Computed values

Formula, Symmetry, System, Theory, Remark, Result, measured
cubic Ag2Pt2O7, "Fd-3m, no. 227", -, r2SCAN meta-GGA, -, net spin moment with SOC 0.89 μB per formula unit, -
hexagonal Ta2BS, "P63/mmc, no. 194", -, r2SCAN meta-GGA, -, plasma energy ħω_p 5.31 eV; RMS Fermi velocity 7.32 ×10⁵ m/s; product of resistivity and mean free path 13.0 ×10⁻¹⁶ Ω m²; min. plasma freq. 4.50 eV; max. plasma freq. 5.67 eV; ρ × λ (best axis) 11.4 ×10⁻¹⁶ Ω m², -
LiBaCuF6, P312, -, r2SCAN meta-GGA, -, average Li Bader charge 0.92 e; average Ba Bader charge 1.77 e; average Cu Bader charge 1.76 e; average F Bader charge -0.74 e, -
tetragonal BeAg2TiS4, "I-42m, no. 121", -, DFT-LDA, doubtful, εs 13, -
Pt2Fe5Pd, Imm2, -, GGA-PBEsol, -, E_form 0.0 eV atom⁻¹, -
monoclinic Cs3NaAg2As2, "Pm, no. 6", -, r²SCAN+rVV10, -, number of 4p electrons per arsenic atom in filled states 4.5; As 4p-band center vs. VBM (occupied states) -0.99 eV, -
tetragonal InAlSb2, "P-4m2, no. 115", conduction-band electrons, r²SCAN+SOC, "The undoped crystal's own electrons and holes change the coefficient by 10 μV/K or more up to 10¹⁸ per cm³ at 900 K, and the second set's often at heavier doping and lower temperature too. Those values hang on the gap, and on giving electrons and holes the same relaxation time. r2SCAN usually makes a gap too narrow. HSE06 gives these bands a gap of 1.02 eV", Seebeck coefficient S at T = 300 K and doping concentration 1e+18 cm⁻³ -346 μV K⁻¹; Seebeck coefficient S at T = 300 K and doping concentration 1e+19 cm⁻³ -171 μV K⁻¹; Seebeck coefficient S at T = 300 K and doping concentration 1e+20 cm⁻³ -73 μV K⁻¹; Seebeck coefficient S at T = 300 K and doping concentration 1e+21 cm⁻³ -37 μV K⁻¹, -
orthorhombic C6HCl6N, "Pbcm, no. 57", -, r²SCAN+rVV10, -, E_hull 133 meV atom⁻¹; cohesion energy 4.49 eV atom⁻¹; theoretical density 2.06 g/cm³, -
tetragonal zirconium silicon sulfide, "P4/nmm, no. 129", -, r2SCAN meta-GGA, -, "perceptual lightness L* 73; CIELAB a* (+ red, − green) -1; CIE b* 2; C*ab 3", -
rhombohedral K5AuAs2, "R-3m, no. 166", -, MACE-MPA-0 (machine-learned potential), -, softest optical mode frequency at q = 0 (negative if unstable) 44.98 1/cm, -
monoclinic K3IBrCl, "P21/m, no. 11", -, r²SCAN+rVV10, -, hole effective mass along b 0.59 m0; effective mass of holes in the a direction 31 m0, -
cubic KEuIrH6, "F-43m, no. 216", -, r2SCAN meta-GGA, -, theoretical min. direct gap 0.40 eV, -
BaMn2(PO4)2, R-3, -, r²SCAN+U, -, electron band mass 0.49 m0, -
Pb2ZnO2I2, C2/m, on the lattice of Pb2CdO2I2, DFT-LDA, without LO-TO splitting, top zone-centre optical mode 426 1/cm, -
triclinic Na2InVBr6, "P1, no. 1", -, r²SCAN+U+rVV10, -, average QTAIM atomic volume of Na 9.6 Å^3; average QTAIM atomic volume of In 29.6 Å^3; average QTAIM atomic volume of V 10.6 Å^3; average QTAIM atomic volume of Br 38.8 Å^3, -
CuAu-ordered Ga2SbAs, -, T = 600 K, r²SCAN+rVV10, -, lattice thermal conductivity along the a axis 12 W m-1 K-1; lattice thermal conductivity along the b axis 12 W m-1 K-1; lattice thermal conductivity along the c axis 11 W m-1 K-1, -
Ca2Cu2Sn3, C2/m, -, r2SCAN meta-GGA, -, interband contribution to ε2 at 0.5 eV 77; interband contribution to ε2 at 0.75 eV 41; interband contribution to ε2 at 1 eV 34; interband contribution to ε2 at 1.25 eV 25; interband contribution to ε2 at 1.5 eV 25; interband contribution to ε2 at 2 eV 16, -
cubic Zr6PdGa, "Pm-3, no. 200", -, r2SCAN meta-GGA, -, magnetic moment 0.1 μ_B/atom, -
orthorhombic Ba3Sr4O7, "Immm, no. 71", "substitutional La on the Sr site, 4i site, fractional coordinates 0, 0, 0.43, growth regime where this defect forms most readily", r²SCAN with HSE06 band edges, -, energy of formation for net charge +1 with the electron chemical potential at the VBM -3.36 eV; energy of formation for net charge 0 with the electron chemical potential at the VBM 0.49 eV, -
monoclinic TaSn3SSe7, "Pm, no. 6", "2D slab, 1-layer-thick film", rVV10, -, average DOS within approximately ±0.2 eV of the Fermi level 0.164 states/eV per atom, -
LuCuO2, R-3m, -, BLYP, -, E_form -2.5 eV atom⁻¹, -
cubic YbCu4Cd, "F-43m, no. 216", -, r2SCAN meta-GGA, -, ε1 at 633 nm -4.0; imaginary permittivity ε″ at 633 nm 18, -
Ti3SnO8, P2, -, "derived from HSE06, and from the study of self-trapping (r²SCAN, with the carrier's self-interaction removed), with any spin-orbit correction", -, "theoretical bandgap with any SOC correction, minus the depth of the electron polaron level 3.29 eV", -
monoclinic indium germanate, "C2/m, no. 12", under 12 GPa, DFT-LDA, -, volume 12 Å³/atom, "In2Ge2O7 (C2/m) at ambient pressure: volume = 12.73 Å³/atom (300 K, diffraction)"
monoclinic La2Ru2Ga2C, "C2/m, no. 12", -, r2SCAN meta-GGA, -, number of 4s electrons per gallium atom in filled states 1.2; barycentre of the filled part of the Ga 4s band referenced to the Fermi energy -6.36 eV; number of 4p electrons per gallium atom in filled states 2.1; barycentre of the filled part of the Ga 4p band referenced to the Fermi energy -2.03 eV; number of 2p electrons per carbon atom in filled states 2.9; barycentre of the filled part of the C 2p band referenced to the Fermi energy -4.08 eV, -
monoclinic Pd2GeO6, "C2/m, no. 12", -, r²SCAN+rVV10, -, volume 11 Å³/atom, -
orthorhombic MgVBO4, "Cmcm, no. 63", -, r²SCAN+U, -, E_hull 94 meV atom⁻¹; theoretical density 3.98 g/cm³, -
1T-TaSe2 contact to SnS monolayer, -, -, r²SCAN+rVV10, -, energy per unit area to separate the interface into unrelaxed slabs 0.382 J m⁻²; equilibrium interlayer distance deq 3.067 Å; work function Φ of the contact 4.827 eV, -
tetragonal La2CoAgZn, "P4/mmm, no. 123", -, r2SCAN meta-GGA, -, incompressibility 57 GPa, -
triclinic C14H13Cl2NO3, "P-1, no. 2", -, r²SCAN+rVV10, -, distance between the nearest carbon and chlorine atoms 1.74 Å, -
monoclinic C6H4CuN4O2, "P21/c, no. 14", -, r²SCAN+rVV10 shifted to the HSE06 gap, -, "direct absorption onset at α = 1 μm⁻¹ 3.39 eV; theoretical offset of the absorption onset above the band gap 0.18 eV; direct absorption onset at α = 10 μm⁻¹ 3.96 eV; direct optical absorption coefficient α at λ = 589 nm 0.00 per μm; ideal solar cell efficiency η (thickness L = 0.5 μm, direct absorption) 1.6 %", -
Cu with Cr in solid solution (450 K), -, -, r2SCAN meta-GGA, -, GB segregation free energy -0.315 eV; minimum segregation energy -0.399 eV; solute-induced volume change ΔV per solute atom 3.88 Å^3, -